Calculations on HfCr2TiN2 (space group Pm) with HSE06 (remark: doubtful) yield a largest atomic spin magnetic moment of 1.989 Bohr magnetons.

Calculations on Ba2CoZnO2Se2 (space group P3m1) (lattice parameters set to Sr2CoZnO2Se2 values) with HSE06 yield a largest atomic spin magnetic moment of 2.434 Bohr magnetons.

With B1WC, we obtain for Cs2NaFeCl6 double perovskite (space group Fm-3m) (+0.75% shear strain between [001] and [110]) a largest atomic spin magnetic moment of 4.025 Bohr magnetons, a strain energy per atom of 0.096 meV/atom and a σ_shear of 0.088 GPa. Experiment gives unstrained Cs2NaFeCl6 (Fm-3m) an ordered moment of 3.4 μB (for Fe, 1.5 K, neutron powder diffraction).

With mBEEF, we obtain for RbVCl3 (space group P63/mmc) (lattice parameters set to CsVCl3 values) a largest atomic spin magnetic moment of 2.687 Bohr magnetons. Measurements on unstrained RbVCl3 (P63/mmc) find an ordered moment of 2.3 μB (for V, extrapolated to 0 K).